First-principles data

Q: What does DFT (r2SCAN) give for Ni2VTe3 (space group P63/mmc) (remark: the magnetic order is undecided)?
A: The max. atomic moment is 2.35 Bohr magnetons, the saturation magnetization is 0.00 T, the absolute spin polarisation at the Fermi level is 0.00 % and the min(E_non-FM) − EFM is -2 meV per magnetic atom.

Q: What does r2SCAN+rVV10 give for YBiCoS5 (space group P21) (remark: the magnetic order is undecided)?
A: The max. atomic moment is 0.99 Bohr magnetons, the saturation magnetization is 0.07 T and the min(E_non-FM) − EFM is 0.0 meV per magnetic atom.

Task: estimate the DFT (r2SCAN) result for VSi17N24 (space group Pm) (remark: the magnetic order is undecided).
Answer: max. atomic moment 0.77 Bohr magnetons, saturation magnetization 0.03 T and min(E_non-FM) − EFM 0.0 meV per magnetic atom

Q: What does r2SCAN+U+rVV10 give for MnSnO4 (space group P2/c)?
A: The max. atomic moment is 2.58 Bohr magnetons, the saturation magnetization is 0.00 T and the min(E_non-FM) − EFM is -2 meV per magnetic atom.

Q: What does r2SCAN+U give for FeGa7(BAs4O16)(AsO4)5 (space group P1) (remark: the magnetic order is undecided)?
A: The max. atomic moment is 3.86 Bohr magnetons, the saturation magnetization is 0.08 T and the min(E_non-FM) − EFM is 0.0 meV per magnetic atom.

Task: estimate the DFT (r2SCAN) result for Mn4RuSiB2 (space group I4/mcm).
Answer: max. atomic moment 2.73 Bohr magnetons, saturation magnetization 1.49 T, absolute spin polarisation at the Fermi level 26 % and min(E_non-FM) − EFM 28 meV per magnetic atom

Task: estimate the DFT (r2SCAN) result for MnGe2O6 (space group P42/mnm).
Answer: max. atomic moment 2.48 Bohr magnetons, saturation magnetization 0.00 T and min(E_non-FM) − EFM -1 meV per magnetic atom

Task: estimate the DFT (r2SCAN) result for YCo2Si (space group Cmcm).
Answer: max. atomic moment 1.39 Bohr magnetons, saturation magnetization 0.00 T, absolute spin polarisation at the Fermi level 0.00 % and min(E_non-FM) − EFM -34 meV per magnetic atom

Task: estimate the DFT (r2SCAN) result for SrCu2MnN2 (space group P4/nmm).
Answer: max. atomic moment 2.51 Bohr magnetons, saturation magnetization 0.00 T, absolute spin polarisation at the Fermi level 0.00 % and min(E_non-FM) − EFM -26 meV per magnetic atom

Q: What does r2SCAN+U give for Mn3WO6 (space group R3)?
A: The max. atomic moment is 4.19 Bohr magnetons, the saturation magnetization is 0.51 T and the min(E_non-FM) − EFM is -33 meV per magnetic atom.
Measurements on it find an ordered moment of 4.4 μB (Ni3TeO6-type, for Mn, 5 K, neutron powder diffraction).

Q: What does hybrid DFT (HSE06) give for MgFeGaO4 (space group Imma) (remark: the magnetic order is undecided)?
A: The max. atomic moment is 4.03 Bohr magnetons, the saturation magnetization is 0.00 T and the min(E_non-FM) − EFM is 0.0 meV per magnetic atom.

Q: What does DFT (r2SCAN) give for Ag24MnSb7O32 (space group C2) (remark: the magnetic order is undecided)?
A: The max. atomic moment is 2.54 Bohr magnetons, the saturation magnetization is 0.05 T and the min(E_non-FM) − EFM is -1 meV per magnetic atom.

Task: estimate the r2SCAN+U result for LiBa4NiW2O12 (space group C2/m) (remark: the magnetic order is undecided).
Answer: max. atomic moment 1.22 Bohr magnetons, saturation magnetization 0.00 T and min(E_non-FM) − EFM -1 meV per magnetic atom

Q: What does r2SCAN+U give for Bi2MnTiO6 (space group P21)?
A: The max. atomic moment is 4.15 Bohr magnetons, the saturation magnetization is 0.00 T and the min(E_non-FM) − EFM is -8 meV per magnetic atom.

Q: What does DFT (r2SCAN) give for Fe9Sn (space group C2/m)?
A: The max. atomic moment is 2.84 Bohr magnetons, the saturation magnetization is 2.18 T, the absolute spin polarisation at the Fermi level is 45 % and the min(E_non-FM) − EFM is 63 meV per magnetic atom.

Q: What does r2SCAN+U give for K2Li3MnO4 (space group I41/acd)?
A: The max. atomic moment is 3.13 Bohr magnetons, the saturation magnetization is 0.00 T and the min(E_non-FM) − EFM is -6 meV per magnetic atom.

Task: estimate the hybrid DFT (HSE06) result for α-manganese(II) molybdate.
Answer: max. atomic moment 4.20 Bohr magnetons, saturation magnetization 0.00 T and min(E_non-FM) − EFM -5 meV per magnetic atom

Task: estimate the r2SCAN+U result for HfVO3 (space group Pnma).
Answer: max. atomic moment 2.10 Bohr magnetons, saturation magnetization 0.00 T and min(E_non-FM) − EFM -4 meV per magnetic atom

Task: estimate the DFT (r2SCAN) result for alpha-Sr2VO4 (space group I4/mmm) (remark: the magnetic order is undecided).
Answer: max. atomic moment 0.79 Bohr magnetons, saturation magnetization 0.13 T, absolute spin polarisation at the Fermi level 99 % and min(E_non-FM) − EFM 0.0 meV per magnetic atom

Task: estimate the DFT (r2SCAN) result for SrCuS2O6 (space group P-1).
Answer: max. atomic moment 0.46 Bohr magnetons, saturation magnetization 0.00 T and min(E_non-FM) − EFM -26 meV per magnetic atom

Q: What does DFT (r2SCAN) give for Pr5Ni19 (space group R-3m) (remark: 4f moments left out; the magnetic order is undecided)?
A: The max. atomic moment is 0.48 Bohr magnetons, the saturation magnetization is 0.17 T, the absolute spin polarisation at the Fermi level is 36 % and the min(E_non-FM) − EFM is 0.0 meV per magnetic atom.

Q: What does DFT (r2SCAN) give for V2CrCo3Ga2 (space group Pn-3m)?
A: The max. atomic moment is 2.06 Bohr magnetons, the saturation magnetization is 0.12 T, the absolute spin polarisation at the Fermi level is 90 % and the min(E_non-FM) − EFM is -78 meV per magnetic atom.

Task: estimate the r2SCAN+rVV10 result for V4SiAs4 (space group P21/m).
Answer: max. atomic moment 1.53 Bohr magnetons, saturation magnetization 0.00 T, absolute spin polarisation at the Fermi level 0.00 % and min(E_non-FM) − EFM -96 meV per magnetic atom

Q: What does r2SCAN+rVV10 give for molybdenum(III) fluoride (space group C2/m)?
A: The max. atomic moment is 1.13 Bohr magnetons, the saturation magnetization is 0.00 T and the min(E_non-FM) − EFM is -129.5 meV per magnetic atom.
Experimentally, MoF3 (distorted ReO3 type, R-3c) has an ordered moment of 3 μB (for Mo).